Computed values

Formula; Space group; System; Method; Mean atomic volume [A^3/atom]; measured
Ga1 Nb1 O4; C2/m, monoclinic; +1.5% biaxial strain in the (010) plane; r2SCAN+rVV10; 12.6; unstrained Ga1 Nb1 O4 (C2): volume = 12.59 Å³/atom (diffraction)